First-principles data

Q: What does r2SCAN meta-GGA give for trizinc divanadate (Zn3V2O8) [Cmce, no. 64]?
A: The B0 is 131 GPa.
In experiments on Zn3V2O8 (Cmce), the bulk modulus is 120 GPa (orthorhombic ambient phase, 300 K, high-pressure synchrotron powder XRD).

Q: What does r²SCAN+rVV10 give for AgAuS [P21/m, no. 11]?
A: The B0 is 42 GPa.

Q: What does r2SCAN meta-GGA give for Mg2TaPt9 [P4/mmm]?
A: The B0 is 226 GPa.

Task: estimate the r²SCAN+U result for YFe2O4 [C2/m].
Answer: B0 159 GPa

Q: What does r²SCAN+rVV10 give for MoSb [P4/nmm, no. 129]?
A: The B0 is 68 GPa.

Task: estimate the r2SCAN meta-GGA result for TcP3 [Pnma, no. 62].
Answer: B0 169 GPa

Q: What does r2SCAN meta-GGA give for CaAgSi2 [Cmcm]?
A: The B0 is 77 GPa.

Q: What does r2SCAN meta-GGA give for Sc2Fe3Ge [P63/mmc, no. 194]?
A: The B0 is 121 GPa.

Q: What does r2SCAN meta-GGA give for Ba4CaB3N6 [Im-3m, no. 229]?
A: The B0 is 76 GPa.

Q: What does GGA-PBEsol give for BaSrSbBr [R3m] (on the lattice of BaSrSbI)?
A: The B0 is 16 GPa.

Task: estimate the r2SCAN meta-GGA result for Cu3Au-type HfRh3.
Answer: B0 240 GPa

Task: estimate the r2SCAN meta-GGA result for Na3LaTa4O12F2 [R-3m].
Answer: B0 146 GPa

Task: estimate the r2SCAN meta-GGA result for tetragonal CsPb2Br5 [I4/mcm].
Answer: B0 15 GPa
Measurements on it find a bulk modulus of 11.5 GPa (tetragonal layered, high-pressure diffraction).

Q: What does r²SCAN+rVV10 give for HfVS4 [C2/m]?
A: The B0 is 40 GPa.

Q: What does r2SCAN meta-GGA give for Sr6Nb7O21 [R-3, no. 148]?
A: The B0 is 194 GPa.

Q: What does r2SCAN meta-GGA give for LaCu2Ga2 [P4/nmm, no. 129] (on the lattice of LaIr2Ga2)?
A: The B0 is 80 GPa.

Task: estimate the r²SCAN+rVV10 result for La2SiP [Cmcm, no. 63].
Answer: B0 73 GPa

Q: What does r2SCAN meta-GGA give for YCu [Cmcm, no. 63]?
A: The B0 is 70 GPa.
When YCu (Pm-3m) is measured, the bulk modulus is 70.1 GPa (single crystal, from measured single-crystal elastic constants).

Task: estimate the PET-MAD-S 1.6 (machine-learned potential) result for LiCu2BiS4 [I-42m, no. 121].
Answer: B0 53 GPa

Q: What does DFT-LDA give for DyCuIn5 [P4/mmm, no. 123]?
A: The B0 is 74 GPa.

Task: estimate the GGA-PBEsol result for Ti2MnPt2CuIn2 [P-4m2, no. 115] (on the lattice of Ti2MnPt2CuAl2).
Answer: B0 283 GPa

Task: estimate the PET-OMAD-S (machine-learned potential) result for TiAgAl6 [P4/mmm, no. 123] (remark: doubtful: the cell is unstable against strain in DFT).
Answer: B0 93 GPa

Q: What does PET-MAD-S 1.6 (machine-learned potential) give for PbZnSSe [R-3m, no. 166]?
A: The B0 is 66 GPa.

Q: What does MACE-MPA-0 (machine-learned potential) give for Mn3Pt4In [I4/mmm, no. 139] (remark: not the ground state)?
A: The B0 is 172 GPa.

Task: estimate the r2SCAN meta-GGA result for Na4MoO2N2 [P-1, no. 2].
Answer: B0 54 GPa

Task: estimate the r2SCAN meta-GGA result for YBiO3 [R3c].
Answer: B0 48 GPa